First-principles data

At the HSEsol level, cubic InLaSe2 [#225] shows a volume per atom of 25.1 Å³/atom.

According to MACE-MPA-0 (machine-learned potential), tetragonal Pd2YSi2 [#139] has a volume per atom of 17.2 Å³/atom.

At the r²SCAN+rVV10 level, orthorhombic CuKS [#63] shows a volume per atom of 26.4 Å³/atom.

According to r2SCAN, Sr2NiO3Cl [P4/nmm] has a volume per atom of 15.3 Å³/atom.

According to PBE, ScAuGe [P63mc] has a volume per atom of 19.0 Å³/atom. As measured, it has a volume of 18.34 Å³/atom (diffraction).

According to PBEsol, zinc-blende InP [#216] has a volume per atom of 25.4 Å³/atom. When it is measured, the volume is 25.27 Å³/atom (diffraction).

At the PBEsol level, Zr3CN2 [P-3m1] shows a volume per atom of 12.1 Å³/atom.

At the PBEsol level, tetragonal MoSiC2 [#115] shows a volume per atom of 11.6 Å³/atom.

According to GFN1-xTB (tight binding), CuAu-type In0.5Ga0.5P has a volume per atom of 24.1 Å³/atom.

According to PBE, chalcopyrite CdGeAs2 has a volume per atom of 26.2 Å³/atom.

At the r²SCAN+rVV10 level, tetragonal MnBaSbF [#129] shows a volume per atom of 24.2 Å³/atom.

At the PBE level, hcp Mg shows a volume per atom of 22.8 Å³/atom. In experiments on it, the volume is 23.79 Å³/atom (diffraction).

At the r2SCAN level, hexagonal Be3Ni3Mn4Si2 [#187] shows a volume per atom of 11.3 Å³/atom.

According to r2SCAN, tetragonal PdSr2C3 [#123] has a volume per atom of 17.2 Å³/atom.

According to r2SCAN, CsCl-type BePd has a volume per atom of 11.1 Å³/atom. Experimentally, it has a volume of 11.13 Å³/atom (diffraction).

According to r2SCAN, rock-salt LaTe [Fm-3m] has a volume per atom of 34.2 Å³/atom. In experiments on it, the volume is 33.22 Å³/atom (diffraction).

At the r²SCAN+rVV10 level, orthorhombic AlSr3Sb3 [#62] shows a volume per atom of 33.3 Å³/atom.

At the r2SCAN level, KLu(SO4)2 [C2] shows a volume per atom of 13.8 Å³/atom.

According to r2SCAN, monoclinic Na4SiO4 [#15] has a volume per atom of 12.8 Å³/atom. In the lab, Na4SiO4 (P-1) shows a volume of 12.71 Å³/atom (diffraction).

According to PBE+D3(BJ), cubic KI [#225] has a volume per atom of 43.1 Å³/atom. When it is measured, the volume is 43.78 Å³/atom (diffraction).

At the LDA level, zinc-blende AlN shows a volume per atom of 10.3 Å³/atom. Measurements on AlN (P63mc) find a volume of 10.43 Å³/atom (diffraction).

According to r2SCAN, triclinic Ni2Mg3Cu2O8 [#2] has a volume per atom of 9.7 Å³/atom.

At the revPBE level, hexagonal ordered CdS0.5Se0.5 [#187] shows a volume per atom of 22.9 Å³/atom.

According to r2SCAN, tetragonal Al7NiVTi [#139] has a volume per atom of 14.4 Å³/atom.

At the optB88-vdW level, ω-Ti (biaxially strained by -1.5% in the (0001) plane) shows a volume per atom of 16.4 Å³/atom. As measured, unstrained Ti (P63/mmc) has a volume of 17.64 Å³/atom (diffraction).

According to LDA, tetragonal ScYP2O8 [#119] has a volume per atom of 10.8 Å³/atom.

According to PBEsol, cubic GaP (biaxially strained by -0.75% in the (001) plane) has a volume per atom of 19.9 Å³/atom. When unstrained GaP (F-43m) is measured, the volume is 20.24 Å³/atom (diffraction).

According to r²SCAN+rVV10, rhombohedral Rh2Pt7Te8 [#160] has a volume per atom of 22.0 Å³/atom.

According to PET-OMat-S (machine-learned potential), rhombohedral FeBi2ScO6 [#146] (remark: not the ground state) has a volume per atom of 13.5 Å³/atom.

At the r2SCAN level, trigonal VGa3Ba3Si2O14 [#150] shows a volume per atom of 13.8 Å³/atom.

At the r2SCAN level, dolomite-type BaTiB2O6 shows a volume per atom of 12.0 Å³/atom. As measured, BaTiB2O6 (R-3) has a volume of 11.92 Å³/atom (diffraction).

According to PBEsol, alpha-B [R-3m] (at 7.5 GPa) has a volume per atom of 6.9 Å³/atom. Measurements on B (R-3m) at ambient pressure find a volume of 7.32 Å³/atom (diffraction).